- ilmenite-type lithium tantalate: DFT-LDA (remark: doubtful: it includes the strain energy of another functional's geometry) formation energy -3.00 eV/atom [experiment: LiTaO3 (hexagonal, R3c): formation enthalpy -1419.2 kJ/mol (298 K)]
- ordered Mg0.2Hg0.8S0.2Te0.8 (Imm2, No. 44): PBEsol+D3 formation energy -0.29 eV/atom
- Sn3(P2O7)2 (P21/c, No. 14): r²SCAN formation energy -2.11 eV/atom
- BaCuAs (P-6m2, No. 187): vdW-DF2 formation energy -0.84 eV/atom
- TlHg3F7 (C2/m, No. 12): r²SCAN formation energy -1.64 eV/atom
- Hf2Co3Al (Cmmm, No. 65): r²SCAN formation energy -0.44 eV/atom
- ScGaAl (P-6m2, No. 187): r²SCAN formation energy -0.58 eV/atom
- Ti2HfTaC2N2 (Cm, No. 8), 1 + 1 superlattice: PET-OMAD-S (machine-learned potential) formation energy -1.38 eV/atom
- Cs4PbCd3Cl12 (Im-3m, No. 229): r2SCAN+rVV10 formation energy -1.85 eV/atom
- PdAg2Bi (F-43m, No. 216): r²SCAN formation energy -0.03 eV/atom
- Ba3YZn4 (P4/mmm, No. 123): r²SCAN formation energy -0.19 eV/atom
- ordered W0.375Mo0.625 (Amm2, No. 38): r²SCAN formation energy 0.00 eV/atom
- Sr2CeYCu2RuO10 (I4mm, No. 107): r2SCAN+U formation energy -2.49 eV/atom
- TaI3Br (C2/m, No. 12): rVV10 formation energy -0.90 eV/atom
- ordered Sr1.5Ca1.5Zn (P2/m, No. 10): WC (remark: doubtful: it includes the strain energy of another functional's geometry) formation energy -0.02 eV/atom
- Cd2Zn4S2TeSe3 (C2, No. 5): r²SCAN formation energy -0.78 eV/atom
- TiWPd2Si2 (P21/m, No. 11): r²SCAN formation energy -0.54 eV/atom
- K2GeBr4 (C2/m, No. 12): r²SCAN formation energy -1.47 eV/atom
- ordered Hg0.75Zn0.25Au2O4 (P-4, No. 81): r2SCAN+rVV10 formation energy -0.39 eV/atom
- Na7Sr8Mn8AgH48 (Cm, No. 8): r²SCAN formation energy -0.33 eV/atom
- beta-Ag8SnSe6: revPBE+D3 (remark: it relaxed far from the starting structure) formation energy -0.07 eV/atom [experiment: formation enthalpy -320.4 kJ/mol (EMF with Ag4RbI5 solid electrolyte)]
- Ca2SiF8 (C2/m, No. 12): r²SCAN formation energy -3.88 eV/atom
- AtBr2Cl (Cmc21, No. 36): SCAN+rVV10 formation energy -0.51 eV/atom
- ordered Zr0.75Ti0.25Al2 (R3m, No. 160): r²SCAN formation energy -0.54 eV/atom
- ScZn4 (I4/mmm, No. 139): r²SCAN formation energy -0.24 eV/atom
- Hf6Sn2As (P-62m, No. 189): r²SCAN formation energy -0.59 eV/atom
- ordered Sn0.2Ge0.8Te0.8Se0.2 (R3m, No. 160): r2SCAN+rVV10 formation energy -0.12 eV/atom
- Ti4Fe5Zn (P4/mmm, No. 123): r²SCAN formation energy -0.14 eV/atom
- orthorhombic barium orthosilicate: PET-OMATPES (a learned potential that was trained on r2SCAN), at its own relaxed structure and not DFT's formation energy -3.29 eV/atom [experiment: formation enthalpy -2287.8 kJ/mol, or -3.3874 eV/atom (298 K)]
- SbGaBr6 (R-3, No. 148): GGA-PBEsol formation energy -0.78 eV/atom
- LaIrIn5 (P4/mmm, No. 123): r²SCAN formation energy -0.53 eV/atom
- Ba4Ir3O10 (P21/c): r²SCAN formation energy -1.97 eV/atom